Simulation summary

According to DFT-r2SCAN, the magnesium ruthenium iridium phosphide Mg2RuIrP2 (Ibam, orthorhombic) has a states at the Fermi level per eV per atom of its element (Ru 4d) of 0.51, a states at the Fermi level per eV per atom of its element (Ir 5d) of 0.26 and a states at the Fermi level per eV per atom of its element (P 3p) of 0.28.
At the r2SCAN+rVV10, against HSE06's band edges level, the F interstitial (F_i) in indium telluride In4Te3 (Pnnm, orthorhombic) shows a defect's donor level, below the conduction-band bottom of 0.17 eV, a defect's acceptor level, above the valence-band top of 0.30 eV and a defect's deepest level, from the nearer band edge of 0.17 eV.
At the DFT-r2SCAN level, the magnesium tantalum tungsten oxide Mg4Ta2WO12 (R-3, rhombohedral) (temperature: 300) shows a lattice thermal conductivity in its best direction at 300 K by the Boltzmann equation in r2SCAN of 6.79 W/(m K), a mean lattice thermal conductivity with one isotope of each element at 300 K by the Boltzmann equation in r2SCAN of 6.66 W/(m K), a share of the heat-carrying phonons' scattering that is by four-phonon collisions at 300 K by the Boltzmann equation in r2SCAN of 3.1 %, a free path beyond which half of the heat is carried at 300 K by the Boltzmann equation in r2SCAN of 61.8 nm, a lattice thermal conductivity along a at 300 K by the Boltzmann equation in r2SCAN of 6.55 W/(m K) and a lattice thermal conductivity along b at 300 K by the Boltzmann equation in r2SCAN of 6.55 W/(m K).
At the r2SCAN shifted to the HSE06 gap level, the zinc tin tungsten oxide ZnSnWO6 (P-31c, trigonal) shows a refractive index at 589 nm (across c) of 2.32 and a refractive index at 589 nm (along c) of 2.28.
According to DFT-r2SCAN, the yttrium platinum antimonide YPt7Sb2 (I4/mmm, tetragonal) has a unscreened plasma energy of free electrons of 4.44 eV, a sunlight absorbed by an opaque piece of 39 %, a daylight through a 10 nm film of 19 %, a width of hyperbolic range of 0.00 eV and a mean interband ε2 from 800 to 2500 nm of 43.
According to optB86b-vdW, AlOCl (Pmmn, orthorhombic) has a volume of 15 Å³/atom. In experiments on it, the volume is 16.71 Å³/atom (diffraction).
According to r2SCAN+U, HoCrO4 (I4122) has a hole mass (in the ab plane) of 9.1 m_e and a hole mass (along c) of 2.8 m_e.
According to DFT-r2SCAN, La2Ni9Ga (Cmmm) has a quadrupole coupling size (Ga) of 30.3 MHz and a highest NQR line (Ga) of 16.5 MHz.
At the r2SCAN+rVV10 with HSE06 band edges level, RbTmO2(10-14) contacted by Ru2B3(10-10), lattice match 2 (remark: this method failed a lab check: a barrier's change between two metals on one substrate; 4f levels left out) shows an electron barrier of 2.17 eV and a hole barrier of 2.95 eV.
According to DFT-r2SCAN, the calcium silver germanide Ca2AgGe3 (Fmmm, orthorhombic) has a calculated band gap of 0.0 eV.
According to DFT-r2SCAN, B2 CoGa (Pm-3m) has a net moment of 0.0 μB/atom.
According to r2SCAN+rVV10, C13H19N5O3 (P-1) has a calculated band gap of 3.7 eV.
According to DFT-r2SCAN, the lanthanum copper tin germanide La2Cu4Sn3Ge (P-4m2, tetragonal) has a plasma frequency of 4.16 eV, a rms Fermi velocity of 6.23 ×10⁵ m/s, a resistivity times mean free path of 18.9 ×10⁻¹⁶ Ω m², a lowest plasma frequency of 3.58 eV, a highest plasma frequency of 4.42 eV and a resistivity times mean free path along best axis of 16.7 ×10⁻¹⁶ Ω m².
At the r2SCAN+rVV10 shifted to the HSE06 gap level, the rubidium lead praseodymium bromide RbPbPrBr6 (P-31c, trigonal) shows a refractive index at 589 nm (across c) of 1.93 and a refractive index at 589 nm (along c) of 1.88.
At the DFT-r2SCAN level, the Hf-Ta-Al compound Hf2Ta2Al3 (P6/mmm, hexagonal) shows a width of hyperbolic range of 0.00 eV and a mean interband ε2 from 800 to 2500 nm of 47.
At the DFT-PBEsol level, the yttrium cobalt silicide YCo2Si2 (I4/mmm, tetragonal) (on the lattice of CaCo2Si2) shows a density of states within about 0.2 eV of the Fermi level of 0.553 states/eV per atom.
According to DFT-r2SCAN, the osmium titanium germanide Os2TiGe (Fm-3m, cubic) has an energy of formation of -0.4 eV/atom.
At the dielectric-dependent PBE0 level, GaN covered by a-Ti0.9Sn0.1O1.71N0.19 (remark: a learned potential made the glass) shows a calculated insulator gap of 3.808 eV.
According to DFT-r2SCAN, K2PaSbO6 (P4/mmm, tetragonal) has an energy above hull of 49 meV/atom, a cohesive energy of 5.32 eV/atom, a density of 6.03 g/cm³ and a formation energy with spin-orbit coupling of -2.565 eV/atom.
At the HSE06 with spin–orbit coupling level, p-type transport in spinel ZnIn2S4 shows a highest power factor over relaxation time (300 K) of 39 ×10¹⁰ W/(m K² s), a highest power factor over relaxation time (600 K) of 56 ×10¹⁰ W/(m K² s) and a highest power factor over relaxation time (900 K) of 66 ×10¹⁰ W/(m K² s).
At the DFT-r2SCAN level, the Sr-Pt-Ga compound SrPtGa4 (Cmcm, orthorhombic) shows a colour CIELAB (L*) of 86, a colour CIELAB (a*) of -1, a colour CIELAB (b*) of 4 and a colour CIELAB (C*) of 4.
At the G₀W₀@PBE level, Ba3InS4Cl (I4/mcm, tetragonal) (on the r2SCAN+rVV10 structure) shows a calculated least direct gap of 4.42 eV.
At the DFT-HSE06 level, zinc blende BeTe shows a net moment of 0.0 μB/atom.
According to r2SCAN+rVV10, Ge-Ti-O glass (cation ratio Ge:Ti = 61:39) (remark: a learned potential made the glass) has a density of 3.745 g/cm³, a Young's modulus of 60.963 GPa, a mean coordination of the cations of 4.540, a mean bond length of 1.803 Å and a formation energy of -2.313 eV/atom.
According to DFT-r2SCAN, the Hf-Mn-Ga-Sn compound HfMn6GaSn5 (P-6m2, hexagonal) has a bulk modulus of 69 GPa.
According to r2SCAN+U, the thallium mercury uranium bromide TlHgUBr6 (P-31c, trigonal) has a sizes of spin moments (with spin-orbit coupling, U) of 1.21 μB.
According to DFT-r2SCAN, RbScS2 (P63/mmc) has a hole mass (harmonic mean over directions) of 0.616 m_e.
At the DFT-r2SCAN level, Mg2Ag5Ga (Pbam) shows a states at the Fermi level per eV per atom of its element (Ag 4d) of 0.040, a states at the Fermi level per eV per atom of its element (Ga 4s) of 0.10 and a states at the Fermi level per eV per atom of its element (Ga 4p) of 0.54.
At the r2SCAN+rVV10 level, NiTe3 (P-3m1) shows a density of 7.41 g/cm³, a cohesive energy of 3.21 eV/atom and a states at Fermi level of 0.431 per eV per atom.
At the r2SCAN+rVV10 level, C4H9Cl2N3Pt (C2/c) shows an energy of formation of -0.3 eV/atom.
At the DFT-r2SCAN level, the Pr-Pd-Cd compound Pr6Pd13Cd4 (Im-3m, cubic) shows a mean Bader basin volume (Pr) of 20.7 Å³, a mean Bader basin volume (Pd) of 20.8 Å³ and a mean Bader basin volume (Cd) of 20.4 Å³.
According to PET-MAD-S 1.6 (machine-learned potential), the potassium scandium fluoride KSc2F7 (Cmmm, orthorhombic) has an energy of formation of -4.1 eV/atom.